| compound | symmetry | system | method | remark | result | experiment |
|---|---|---|---|---|---|---|
| Ni3ZnB | Pmma | - | r²SCAN | - | interband imaginary permittivity ε″ at 3 eV 12; interband imaginary permittivity ε″ at 5 eV 8.5 | - |
| SrMg2Zn6 | Immm | - | r²SCAN | - | G 18.1 GPa; Young's modulus (Y) 47.3 GPa; ν 0.31; crystal density 4.80 g/cm^3; bulk modulus −V(∂P/∂V) 32.7 GPa; elastic anisotropy (universal index) 5.9 | - |
| Ni3Ge on AlSb(001) | - | - | r2SCAN with HSE06 band edges | this method failed its lab check | barrier height ΦBn 0.91 eV; barrier height ΦBp 0.66 eV | - |
| Na2Ca3PaS6 | C2/m | - | r²SCAN | - | average Bader volume per Na atom 9.1 Å^3; average Bader volume per Ca atom 13.4 Å^3; average Bader volume per Pa atom 20.4 Å^3; average Bader volume per S atom 33.1 Å^3 | - |
| α-quartz SiO2 | P3221 | Ga on Si's site next to interstitial H | r²SCAN | - | metastable ε(0/1-) − Ev 6.31 eV; metastable ε(1-/2-) − Ev 4.87 eV | - |
| LaPt₄Zn | P-6m2 | - | r²SCAN | - | intraband plasma frequency 3.83 eV; r.m.s. Fermi speed 4.08 ×10⁵ m/s; λ × ρ0 15.0 ×10⁻¹⁶ Ω m²; ħω_p,min 3.48 eV; largest principal value of ωp 4.46 eV; best-axis ρλ 11.4 ×10⁻¹⁶ Ω m² | - |
| InAlN₂ | Pna2₁ | Mg(In) | DD-RSH-CAM | further charges may be stable | ε(0/1-) − Ev 0.96 eV; Ec − ε(0/1-) 2.23 eV | - |
| MnPd₃Ga₂ | P2/m | - | r²SCAN | - | largest local spin moment inside an integration sphere 4.15 μB | - |
| K2PdC2 | P-3m1 | holes | HSE06+SOC | - | absolute Seebeck coefficient S(T = 600 K) at doping level N = 1e+18 cm⁻³ 779 μV/K; absolute Seebeck coefficient S(T = 600 K) at doping level N = 1e+19 cm⁻³ 581 μV/K; absolute Seebeck coefficient S(T = 600 K) at doping level N = 1e+20 cm⁻³ 382 μV/K; absolute Seebeck coefficient S(T = 600 K) at doping level N = 1e+21 cm⁻³ 186 μV/K | - |
| K2TaF7 | P21/c | - | r²SCAN | - | V/N 15.6 Å3/atom | volume = 15.84 Å³/atom (diffraction) |
| ZrTa₂P | Cmcm | - | r²SCAN | - | G 106 GPa; Young's modulus (Y) 268 GPa; ν 0.26; crystal density 11.5 g/cm^3; bulk modulus −V(∂P/∂V) 190 GPa; elastic anisotropy (universal index) 0.11 | - |
| zirconium disilicide (010) (Cmcm) deposited on tantalum nitride (10-10) (P-6m2) | - | - | r2SCAN+rVV10 | - | interfacial work of separation 2.74 J m⁻²; closest atomic contact across the interface 2.17 angstrom | - |
| Ba₃Sr₃Au₄ | Amm2 | - | r²SCAN | - | avg. Bader charge (Ba) 1.11 e; avg. Bader charge (Sr) 0.94 e; avg. Bader charge (Au) -1.54 e | - |
| Rh2ZnGe | Fm-3m | (110) surface, ending in Rh2ZnGe over Rh2ZnGe | r²SCAN | - | outward relaxation of surface Zn atoms relative to the slab center 0.29 angstrom; outward relaxation of surface Ge atoms relative to the slab center 0.05 angstrom; outward relaxation of surface Rh atoms relative to the slab center -0.14 angstrom | - |
| Ir₅Rh₄(100) | I4/mmm | 16.1 Å thick film | r²SCAN | - | DOS near EF (about ±0.2 eV) 1.146 states/eV per atom | - |
| CuMn₂CrO₆ | P1 | - | r2SCAN+U | - | net magnetization 0.90 μ_B/atom | - |